First-principles data

## Fr2PuCl6 in P-3m1
r2SCAN+U results
Js: 0.15 T

## VLaF6 in Fm-3m
r2SCAN+U results
Js: 0.15 T

## Ba6Ge2O in P2_1/c
r2SCAN meta-GGA results
Js: 0.00 T

## MgMn5TiP6O24 in P1
r2SCAN+U results
Js: 0.32 T

## NiPt in Pmc21
r2SCAN meta-GGA results
Js: 0.56 T
spin polarisation P(EF): -55 %
measured: Ni0.5Pt0.5 (alloy, Fm-3m): saturation moment per atom = 0.22 μB (average moment per atom)

## MoNbTi2 in F-43m
r2SCAN meta-GGA results
Js: 0.39 T
spin polarisation P(EF): 31 %

## IrZrSr2O6 in Fm-3m
r2SCAN meta-GGA results
Js: 0.089 T
spin polarisation P(EF): -98 %

## AgPuMo2O8 in I-4
r2SCAN meta-GGA results
Js: 0.36 T

## OsPb2TlO6 in P2_1/c
r2SCAN meta-GGA results
Js: 0.075 T
spin polarisation P(EF): 98 %

## ZnPt6Fe in P4/mmm
r2SCAN meta-GGA results
Js: 0.47 T
spin polarisation P(EF): 17 %

## CuCs3Cl5 in Ibam
r2SCAN+rVV10 results
Js: 0.039 T

## LiV3O13P3 in P2_1/m
r2SCAN+U results
Js: 0.24 T

## BiNi6Y12 in Im-3
r2SCAN meta-GGA results
Js: 0.034 T
spin polarisation P(EF): -20 %

## Tl3Sc2PaS6 in C2/m
r2SCAN+rVV10 results
Js: 0.049 T
spin polarisation P(EF): 15 %

## NaCeC2O6 in Pmc2_1
r2SCAN+U results
Js: 0.099 T

## Co4MnTi in F-43m
r2SCAN meta-GGA results
Js: 1.46 T
spin polarisation P(EF): -58 %

## MgScSb in P4/nmm
r2SCAN meta-GGA results
Js: 0.094 T
spin polarisation P(EF): 51 %

## TaZrCr2O8 in Cmmm
r2SCAN meta-GGA results
Js: 0.44 T
spin polarisation P(EF): 100 %

## CrIn2RbBr6 in P2_1/c
r2SCAN+U+rVV10 results
Js: 0.11 T

## Sr5Ge3F in I4/mcm
r2SCAN meta-GGA results
Js: 0.043 T
spin polarisation P(EF): -56 %

## NiPd3Cu2 in Cmmm
r2SCAN meta-GGA results
Js: 0.23 T
spin polarisation P(EF): -54 %

## Fe6Zn2C in P4/mmm
r2SCAN meta-GGA results
Js: 1.67 T
spin polarisation P(EF): -40 %

## Pd9MnHf2 in P4/mmm
r2SCAN meta-GGA results
Js: 0.28 T
spin polarisation P(EF): -10 %

## OsZrSr2O6 in C2/m
r2SCAN meta-GGA results
Js: 0.18 T
spin polarisation P(EF): -100 %

## VMn3Ag3Se8 in R-3m
r2SCAN meta-GGA results
Js: 0.48 T
spin polarisation P(EF): 99 %

## NpRa2S4 in Pbam
r2SCAN+rVV10 results
Js: 0.16 T

## VRaSe3 in Cmc2_1
r2SCAN+rVV10 results
Js: 0.090 T

## Sr2CrTaO6 in Fm-3m
r2SCAN meta-GGA results
Js: 0.00 T

## ZrCrAl in Amm2
r2SCAN meta-GGA results
Js: 0.22 T
spin polarisation P(EF): -6 %

## AlCo3Ti2 in Cmmm
r2SCAN meta-GGA results
Js: 0.31 T
spin polarisation P(EF): 97 %

## Eu3WO9B in P6_3
r2SCAN meta-GGA results
Js: 1.22 T

## Eu2TeF2 in I4/mmm
r2SCAN meta-GGA results
Js: 1.47 T